[r²SCAN] Au2CuMg [Fm-3m]: mean atomic volume = 15.8 Å³ per atom
[MACE-MPA-0 (machine-learned potential)] NbSc2LiN4 [Fmm2]: mean atomic volume = 11.1 Å³ per atom
[HSE06] Heusler Fe2MnSi, +0.8% biaxial strain in the (110) plane (remark: doubtful): mean atomic volume = 12.3 Å³ per atom; vs expt.: unstrained Fe2MnSi (Fm-3m): volume = 10.92 Å³/atom (diffraction)
[HSE06] InAg2SbSe4 [Ama2]: mean atomic volume = 29.3 Å³ per atom
[r²SCAN] Nb4Si [C2/m]: mean atomic volume = 17.1 Å³ per atom
[r2SCAN+U] PuCu3Rb2F12 [P-1]: mean atomic volume = 16.9 Å³ per atom
[SCAN+rVV10] Ta6CN5 [P-31m]: mean atomic volume = 10.5 Å³ per atom
[r2SCAN+D3(BJ)] SbScSeTe2 [R3m]: mean atomic volume = 28.8 Å³ per atom
[r2SCANh+SOC] Zn2HgMgSe2S2 [Cm]: mean atomic volume = 23.3 Å³ per atom
[r2SCAN+rVV10] HgGeS [Imm2]: mean atomic volume = 24.9 Å³ per atom
[r²SCAN] Ir6RhFe2 [P-1]: mean atomic volume = 13.8 Å³ per atom
[r²SCAN] AlTi2N [R3m]: mean atomic volume = 13.1 Å³ per atom
[HSE06] Ba3La(CN2)2F5 [Cm]: mean atomic volume = 16.2 Å³ per atom
[HSE06] Nb5Ti [C2/m]: mean atomic volume = 17.7 Å³ per atom
[MACE-MPA-0 (machine-learned potential)] HfPbSe3 [Amm2]: mean atomic volume = 29.1 Å³ per atom
[r2SCAN+rVV10] SrCaHf2O6 [P42/nmc]: mean atomic volume = 13.1 Å³ per atom
[r2SCAN+U] Mn2LiKF6 [R3]: mean atomic volume = 13.3 Å³ per atom
[r²SCAN] Cu8Pt [I4/mmm]: mean atomic volume = 11.9 Å³ per atom
[r²SCAN] Ga4HgAs4S [Cm]: mean atomic volume = 23.3 Å³ per atom
[r²SCAN] Ir3Si [P4/mbm]: mean atomic volume = 13.7 Å³ per atom
[HSE06] Ga4ZnLiCo6 [I4/mmm], +0.5% biaxial strain in the (100) plane: mean atomic volume = 11.4 Å³ per atom
[r2SCAN+rVV10] Mn2VS3 [R-3m]: mean atomic volume = 16.6 Å³ per atom
[r²SCAN] Zr2PS [R3m]: mean atomic volume = 18.4 Å³ per atom
[r²SCAN] Ni3Sn [P63/mmc]: mean atomic volume = 12.6 Å³ per atom; vs expt.: volume = 12.89 Å³/atom (diffraction)